DFT results

orthorhombic sodium cuprate(III) in Cmcm / r2SCAN / mean atomic volume: 12.9 Å3/atom [lab value: NaCuO2 (C2/m): volume 11.45 Å³/atom (diffraction)]
monoclinic Tl$_{2}$TeI$_{6}$ in P2$_{1}$/c / r²SCAN+rVV10 / mean atomic volume: 40.1 Å3/atom [lab value: volume 40.12 Å³/atom (diffraction)]
hexagonal NaBeN in P6$_{3}$/mmc / r²SCAN+rVV10 / mean atomic volume: 9.8 Å3/atom
rock salt scandium phosphide / PET-OMAD-S (machine-learned potential) / mean atomic volume: 18.0 Å3/atom [lab value: volume 18.74 Å³/atom (diffraction)]
orthorhombic MnFeNi$_{2}$ in Imm2, +0.5% (100) biaxial strain / MEAM (force field) / mean atomic volume: 11.6 Å3/atom
Sc2Se3 in Fddd / HSE06 / mean atomic volume: 24.2 Å3/atom
antifluorite lithium telluride / PET-MAD-S 1.6 (machine-learned potential) / mean atomic volume: 22.8 Å3/atom [lab value: volume 22.93 Å³/atom (diffraction)]
Cu2GaTe2I in I-4m2 / r²SCAN+rVV10 / mean atomic volume: 27.0 Å3/atom
K2YScO4 in C2/m / r2SCAN / mean atomic volume: 14.8 Å3/atom
hexagonal lithium fluoride in P6$_{3}$/mmc / r2SCAN / mean atomic volume: 9.3 Å3/atom [lab value: LiF (Fm-3m): volume 8.17 Å³/atom (diffraction)]
monoclinic CaPbTi$_{2}$O$_{6}$ in Pc / r²SCAN+rVV10 / mean atomic volume: 11.7 Å3/atom
rhombohedral SnNb$_{2}$Se$_{4}$ in R$\bar{3}$m / r²SCAN+rVV10 / mean atomic volume: 22.9 Å3/atom
calcite-type AlBO3 in R-3c / PBE / mean atomic volume: 8.2 Å3/atom [lab value: volume 7.91 Å³/atom (diffraction)]
tetragonal ordered Cs$_{0.6}$Rb$_{0.2}$K$_{0.2}$I in P4mm / r²SCAN+rVV10 / mean atomic volume: 44.0 Å3/atom
hexagonal NaNi$_{2}$P in P6$_{3}$/mmc / r2SCAN / mean atomic volume: 16.0 Å3/atom
rhombohedral NaNCO in R3m, +1% (11$\bar{2}$0) biaxial strain / vdW-DF / mean atomic volume: 15.0 Å3/atom [lab value: unstrained NaNCO (R3m): volume 13.93 Å³/atom (diffraction)]
tetragonal BaSc$_{2}$Rh$_{4}$ in P4/mmm / r2SCAN / mean atomic volume: 20.7 Å3/atom
Hf2Ge in I4/mcm / SevenNet-l3i5 (machine-learned potential) / mean atomic volume: 19.4 Å3/atom
tetragonal Nb$_{4}$CoBe in P4/mcc / r2SCAN / mean atomic volume: 15.2 Å3/atom
NaHoTi2O6 in P21/m / r2SCAN / mean atomic volume: 10.9 Å3/atom
α-tantalum, +0.5% (001) biaxial strain / r2SCAN / mean atomic volume: 18.1 Å3/atom [lab value: unstrained Ta (Im-3m): volume 18.06 Å³/atom (diffraction)]
D022 niobium trialuminide in I4/mmm / PBEsol / mean atomic volume: 15.7 Å3/atom
YCuPb in F-43m / r2SCAN / mean atomic volume: 23.2 Å3/atom
orthorhombic KSrCl$_{3}$ in Pnma / r²SCAN+rVV10 / mean atomic volume: 30.9 Å3/atom